When Ba2GaSbO6 [Fm-3m] is calculated with HSE06 hybrid DFT, the calculated band gap is 2.3 eV.

We ran r2SCAN+SOC on electrons as charge carriers in CaSn4Te5 [Immm] (remark: The undoped crystal's own electrons and holes change the coefficient by 10 μV/K or more up to 10¹⁸ per cm³ at 600 K and up to 10¹⁹ at 900 K, and the second set's often at heavier doping and lower temperature too. Those values, of which some even have their sign reversed, hang on the gap, and on giving electrons and holes the same relaxation time. r2SCAN usually makes a gap too narrow. HSE06 gives these bands a gap of 0.40 eV) and found that its Seebeck coefficient S at T = 600 K and doping concentration 1e+18 cm⁻³ is -212 uV/K, its Seebeck coefficient S at T = 600 K and doping concentration 1e+19 cm⁻³ is -316 uV/K, its Seebeck coefficient S at T = 600 K and doping concentration 1e+20 cm⁻³ is -172 uV/K and its Seebeck coefficient S at T = 600 K and doping concentration 1e+21 cm⁻³ is -88 uV/K.

When CdZn2HgSe3Te [Cm] is calculated with r2SCAN meta-GGA, the atomic volume is 27 Å³ per atom.

We ran r2SCAN+rVV10 on C10H5BrO3 [P-1] and found that its energy above hull (E_hull) is 308 meV per atom, its atomization energy per atom is 5.39 eV/atom and its ρ_calc is 2.06 g/cc.

When Sc3OsZn2 [Cmmm] is calculated with r2SCAN meta-GGA, the real part of the dielectric constant at a wavelength of 633 nm is 12 and the imaginary part of the dielectric function at 633 nm is 17.

When LaNi3Zn2 [P6/mmm] is calculated with r2SCAN meta-GGA, the mean atoms-in-molecules (AIM) charge on La is 1.46 e, the mean atoms-in-molecules (AIM) charge on Ni is -0.44 e and the mean atoms-in-molecules (AIM) charge on Zn is -0.07 e.

When a Co2MnGe(111)/TlErS2(0001) junction is calculated with r2SCAN+rVV10 (remark: this method failed a lab check: work of separation), the ideal work of separation (W_sep) is 1.23 J m⁻².

When Bi2O2Se [I4/mmm] (+1% strain applied along the [100] axis) is calculated with r2SCAN meta-GGA, the minimum optical phonon frequency ω_min at the Γ point (imaginary modes negative) is -25.17 cm-1.

We ran AM05 on NbVN [P4/nmm] and found that its N(E) within ~0.2 eV of EF is 0.463 states/eV per atom.

We ran HSE12 on rock-salt AlN and found that its calculated Eg^dir is 7.995 eV and its mh* (harmonic average over directions) is 0.544 mₑ. Experimentally, AlN (F-43m) has a smallest direct gap of 5.93 eV (film, spectroscopic ellipsometry).

When La2TeSeS [P2/m] is calculated with rVV10, the formation energy per atom is -1.8 eV/atom.

When MgGaAlTe2Se2 [P1] is calculated with r2SCAN and r2SCAN+rVV10, the maximum Pockels coefficient r_max is 6.61 pm/V, the maximum electro-optic figure of merit n³r is 110 pm/V and the maximum electro-optic figure of merit n³r/ε (ε along the field) is 12.2 pm/V.

When Al(100) on AgScO2(01-12) is calculated with r2SCAN+rVV10 with HSE06 band edges (remark: this method failed a lab check: a barrier's change between two metals on one substrate), the Schottky barrier Φn is 0.714 eV and the Schottky barrier Φp is 2.81 eV.

When β-PbO2 [P42/mnm] is calculated with DFT (PBEsol), the atomic volume is 14 Å³ per atom. Experimentally, it has a volume of 13.87 Å³/atom (diffraction).

When K3HgF6 [P21/c] is calculated with r2SCAN meta-GGA, the energy above hull (E_hull) is 2 meV per atom, the atomization energy per atom is 3.16 eV/atom, the ρ_calc is 3.92 g/cc and the ΔHf (incl. SOC) is -2.341 eV/atom.

When a (110) film of CaPdBi (about 7 Å thick, with La for the outermost Ca) is calculated with WC, the calculated band gap is 0.0 eV.